Calculated properties

Bi4MgO9 [P2/c] / r2SCAN / formation energy -1.30 eV atom⁻¹
Ti5Si4 (titanium silicide) [No. 92] / r2SCAN / formation energy -0.82 eV atom⁻¹; vs experimental value: formation enthalpy = -707 kJ/mol, or -0.814 eV/atom (direct reaction calorimetry)
intermetallic YPt3Ga6 [No. 11] / r2SCAN / formation energy -0.74 eV atom⁻¹
intermetallic Zn2Ga9Al [No. 123] / r2SCAN / formation energy 0.15 eV atom⁻¹
ZnLi2Na2TeO6 [No. 12] / r2SCAN / formation energy -1.75 eV atom⁻¹
MgFeRu2C [P4/mmm] / r2SCAN / formation energy 0.01 eV atom⁻¹
Li2MgSiS4 [Pmn21] / r2SCAN / formation energy -1.34 eV atom⁻¹
alpha-V2O5 / r²SCAN+D3(BJ) (remark: doubtful: it relaxed to a cell whose proportions differ from the given one's by over 8%) / formation energy -2.47 eV atom⁻¹; vs experimental value: formation enthalpy = -1551.3 kJ/mol (298 K)
intermetallic Co4Rh5 [No. 139] / r2SCAN / formation energy 0.05 eV atom⁻¹
CsRb3K2Sb2 [P3m1] / r²SCAN+rVV10 / formation energy -0.55 eV atom⁻¹
Mg3CdO4 (magnesium cadmium oxide) [No. 25] / PBEsol / formation energy -2.26 eV atom⁻¹
Hf3IrAl3Si2 [P-62m] / PET-OMat-S (machine-learned potential) / formation energy -0.73 eV atom⁻¹